{"compound": "C40 TiSi2", "method": "HISS", "density of states within about 0.2 eV of the Fermi level [states/eV per atom]": 0.293}
{"compound": "monoclinic Sn2Au2Pd", "space_group": "C2/c", "method": "r²SCAN", "nearest neighbours (Au–Sn) [Å]": 2.80, "nearest neighbours (Pd–Sn) [Å]": 2.82}
{"compound": "triclinic ordered GeSe0.25S0.75", "space_group": "P-1", "method": "r2SCAN+SOC", "remark": "The undoped crystal's own electrons and holes change the coefficient by 10 μV/K or more up to 10¹⁸ per cm³ at 900 K, and the second set's often at heavier doping and lower temperature too. Those values hang on the gap, and on giving electrons and holes the same relaxation time. r2SCAN usually makes a gap too narrow. HSE06 gives these bands a gap of 1.60 eV", "undoped Seebeck coefficient (best conducting, 600 K) [μV/K]": -593, "undoped Seebeck coefficient (best conducting, 900 K) [μV/K]": -427, "undoped Seebeck coefficient (second, 600 K) [μV/K]": -614, "undoped Seebeck coefficient (second, 900 K) [μV/K]": -450, "undoped Seebeck coefficient (third, 600 K) [μV/K]": -388, "undoped Seebeck coefficient (third, 900 K) [μV/K]": -166}
{"compound": "trigonal Cr2MgS4", "space_group": "P-3m1", "method": "r2SCAN+rVV10", "site moments (Cr) [μB]": 2.77}
{"compound": "SrCaMo2O8", "space_group": "I-4m2", "method": "r²SCAN", "highest polar longitudinal frequency [cm-1]": 946}
{"compound": "tetragonal Nb5Te4", "space_group": "I4/m", "method": "r²SCAN", "states at the Fermi level [per eV per atom]": 0.57}
{"compound": "rhombohedral Nb4SnBa6O18", "space_group": "R-3m", "system": "neodymium-on-barium substitution, site 6c at 0 0 0.09", "method": "r2SCAN with HSE06 band edges", "remark": "further charges may be stable; 4f levels left out", "transition level above valence band (+1/0) [eV]": 3.98, "transition level below conduction band (+1/0) [eV]": 0.79}
{"compound": "rhombohedral ordered Cd0.8Zn0.2S0.8Se0.2", "space_group": "R3m", "method": "r²SCAN", "remark": "without LO-TO splitting", "highest zone-center phonon frequency [cm⁻¹]": 320}
{"compound": "monoclinic RhNi", "space_group": "C2", "method": "r²SCAN", "plasma frequency [eV]": 4.53, "rms Fermi velocity [×10⁵ m/s]": 3.07, "resistivity times mean free path [×10⁻¹⁶ Ω m²]": 8.42, "lowest plasma frequency [eV]": 3.97, "highest plasma frequency [eV]": 5.36, "resistivity times mean free path along best axis [×10⁻¹⁶ Ω m²]": 6.17}
{"compound": "orthorhombic Cu6Mg6La", "space_group": "Immm", "method": "r²SCAN", "field gradient Vzz (La) [×10²¹ V/m²]": 5.19, "field gradient's asymmetry (La)": 0.07, "quadrupole coupling size (La) [MHz]": 25.9, "highest NQR line (La) [MHz]": 5.54}
{"compound": "orthorhombic Sc2GeS4", "space_group": "Pnma", "system": "free carriers (electrons)", "method": "r2SCAN+SOC", "Seebeck coefficient at 300 K (doping 1e+18 per cm³) [μV/K]": -540, "Seebeck coefficient at 300 K (doping 1e+19 per cm³) [μV/K]": -344, "Seebeck coefficient at 300 K (doping 1e+20 per cm³) [μV/K]": -171, "Seebeck coefficient at 300 K (doping 1e+21 per cm³) [μV/K]": -58}
{"compound": "rhombohedral GaZnRhSr", "space_group": "R3m", "method": "r²SCAN", "reflectance (450 nm) [%]": 49, "reflectance (550 nm) [%]": 51, "reflectance (633 nm) [%]": 56, "reflectance (650 nm) [%]": 59}
{"compound": "rhombohedral Nb3HfO6", "space_group": "R-3", "system": "at 300 K", "method": "r²SCAN", "lattice thermal conductivity (a) [W/(m K)]": 13, "lattice thermal conductivity (b) [W/(m K)]": 13, "lattice thermal conductivity (c) [W/(m K)]": 15}
{"compound": "BN", "space_group": "F-43m", "system": "Hg on B's site", "method": "r2SCAN, against HSE06's band edges", "defect's donor level, below the conduction-band bottom [eV]": 4.64, "defect's acceptor level, above the valence-band top [eV]": 1.97, "defect's deepest level, from the nearer band edge [eV]": 1.97}
{"compound": "Ca2Pt2Al", "space_group": "C2/c", "system": "(100) surface, ending in Ca over Pt", "method": "r²SCAN", "surface energy [J/m²]": 1.1}
{"compound": "cubic Cd11Pr", "space_group": "Pm-3m", "method": "r²SCAN", "states at the Fermi level [per eV per atom]": 0.28}
{"compound": "orthorhombic TiLu2O5(210) slab", "space_group": "Pnma", "system": "top layer 4 O, then O, from the bulk band edges", "method": "HSE06", "surface electron affinity [eV]": 2.3}
{"compound": "monoclinic Al8FeMg3Si10O36", "space_group": "C2", "method": "r2SCAN+U", "energy above hull [meV/atom]": 3, "density [g/cm³]": 2.55}
{"compound": "Dy5S7", "space_group": "C2/m", "method": "r2SCAN+rVV10", "remark": "4f moments left out", "net magnetic moment [μB per atom]": 0.0}
{"compound": "cubic SnCu2Mg", "space_group": "Fm-3m", "method": "r²SCAN", "ratio of the second-greatest to the greatest of the three principal plasma energies": 1, "share of sunlight that a flat surface absorbs [%]": 31, "transmittance of daylight through a film 10 nm thick [%]": 8, "plasmonic quality −ε1/ε2 at 800 nm": 0.00, "reflectance at 800 nm [%]": 62, "contrast of the reflectance between polarisations at 800 nm [points]": 0}
{"compound": "La2Yb2Te5", "space_group": "Pmc21", "method": "r2SCAN+rVV10", "volume [Å³ per atom]": 33}
{"compound": "cubic Cs2PoI6", "space_group": "Fm-3m", "method": "N12", "volume [Å³ per atom]": 49, "experiment": "volume 45.52 Å³/atom (diffraction)"}
{"compound": "CuAlSTe", "space_group": "Cc", "system": "As substituting for Te, 1 in 10", "method": "r²SCAN", "substitution energy [eV]": 0.8}
{"compound": "rhombohedral NiS", "method": "r²SCAN", "elastic constant (C11) [GPa]": 179, "elastic constant (C12) [GPa]": 22.9, "elastic constant (C13) [GPa]": 27.0, "elastic constant (C33) [GPa]": 186, "elastic constant (C44) [GPa]": 49.1, "elastic constant (C14) [GPa]": -8.5}